crystal	symmetry	case	method	remark	result	experimental value
RaPbTeO6	P312	-	HSE	-	computed direct gap E_g^dir 3.24 eV; computed E_gap with SO coupling 3.14 eV; computed direct band gap with SOC 3.20 eV	-
monoclinic LaFeGe2O7	P21/c	-	r2SCAN+U	-	computed direct gap E_g^dir 2.96 eV	-
rhombohedral CdAlAsSe	R3m	-	HSE06+D3	-	computed direct gap E_g^dir 2.16 eV; mass density 4.98 g/cm³; energy above the convex hull of competing phases 13 meV atom⁻¹	-
Ag2GeRuS4	P2/m	no spin	r2SCAN+rVV10	-	computed direct gap E_g^dir 0.54 eV	-
tetragonal Cu2AlBS4	I-4	-	HSE	-	computed direct gap E_g^dir 3.00 eV; computed E_gap with SO coupling 2.99 eV	-
monoclinic Na3La2TiS6	C2/m	-	HSE	-	computed direct gap E_g^dir 2.28 eV	-
orthorhombic C5H4ClN3O2	Pnma	-	HSE	-	computed direct gap E_g^dir 3.52 eV; computed E_gap with SO coupling 3.39 eV	-
rhombohedral Na2MnGeF6	R3	-	r2SCAN+U	-	computed direct gap E_g^dir 4.20 eV	-
orthorhombic Fe2(O2)F5	Imma	-	HSE	-	computed direct gap E_g^dir 0.85 eV	-
monoclinic NaTaO2	P21/m	-	HSE	-	computed direct gap E_g^dir 1.10 eV; computed E_gap with SO coupling 0.96 eV	-
triclinic Gd2Te4SO14	P-1	-	r²SCAN	-	computed direct gap E_g^dir 3.99 eV; computed E_gap with SO coupling 3.93 eV	-
orthorhombic Cs2Ag2GeTe4	Ibam	no spin	r²SCAN	-	computed direct gap E_g^dir 1.05 eV	-
rhombohedral AgCuF6	R-3	-	HSE	-	computed direct gap E_g^dir 3.10 eV	-
rhombohedral K2PbBe2F8	R-3m	-	HSE	-	computed direct gap E_g^dir 7.22 eV; computed E_gap with SO coupling 6.45 eV; computed direct band gap with SOC 6.55 eV	-
trigonal Ag2FeInO4	P-3m1	-	HSE	-	computed direct gap E_g^dir 2.13 eV	-
cubic Tb3ScS6	Ia-3	-	HSE	4f levels left out	computed direct gap E_g^dir 2.95 eV; computed E_gap with SO coupling 2.91 eV	-
trigonal SmTbCF2	P3m1	-	r²SCAN	4f levels left out	computed direct gap E_g^dir 1.36 eV	-
orthorhombic Ba2La2Se5	Cmce	-	HSE	-	computed direct gap E_g^dir 2.15 eV; computed E_gap with SO coupling 1.99 eV; computed direct band gap with SOC 2.02 eV	-
CuSn2SbTe3Se	R3m	-	r²SCAN	-	computed direct gap E_g^dir 0.23 eV	-
orthorhombic silver(II) fluoride	-	-	HSE	-	computed direct gap E_g^dir 2.68 eV	band gap = 2.2 eV (alpha-AgF2, ceramic, spectroscopic ellipsometry)
triclinic Cu2FeSbO6	P1	-	HSE	-	computed direct gap E_g^dir 3.13 eV; computed E_gap with SO coupling 3.01 eV	-
cubic CdPo (cadmium polonide)	F-43m	-	HSEsol	-	computed direct gap E_g^dir 0.11 eV; computed E_gap with SO coupling 0.00 eV; mass density 7.21 g/cm³; energy above the convex hull of competing phases -216 meV atom⁻¹	density = 7.2 g/cm³ (sphalerite)
monoclinic Li3Ti3VO8	C2/m	-	HSE	-	computed direct gap E_g^dir 1.30 eV	-
InGaAl2Sb4	I-42m	-	HSE	-	computed direct gap E_g^dir 1.29 eV	-
dimer-phase cesium antimony iodide	-	-	r2SCAN+rVV10	-	computed direct gap E_g^dir 1.98 eV; computed E_gap with SO coupling 1.66 eV	Cs3Sb2I9 (layered perovskite, P-3m1): band gap = 2.05 eV
tetragonal Cs2NaHoI6	I4/m	-	r2SCAN+rVV10	4f levels left out	computed direct gap E_g^dir 3.84 eV; computed E_gap with SO coupling 3.54 eV; computed direct band gap with SOC 3.54 eV	-
monoclinic Cu3V2O9(O2)	C2/m	-	HSE	-	computed direct gap E_g^dir 1.52 eV	-
rhombohedral CoAlO3	R-3	-	r2SCAN+U	-	computed direct gap E_g^dir 3.12 eV	-
triclinic C20H20MnN2O8	P-1	-	r2SCAN+rVV10	-	computed direct gap E_g^dir 0.80 eV	-
orthorhombic MnGaO3	Cmcm	-	HSE	-	computed direct gap E_g^dir 3.02 eV	-
zinc-blende LiF	F-43m	-	HSE	-	computed direct gap E_g^dir 10.17 eV	LiF (Fm-3m): band gap = 13.7 eV (single crystal, optical absorption)
CsCeIn2Cl6	R3	-	HSE	-	computed direct gap E_g^dir 4.34 eV	-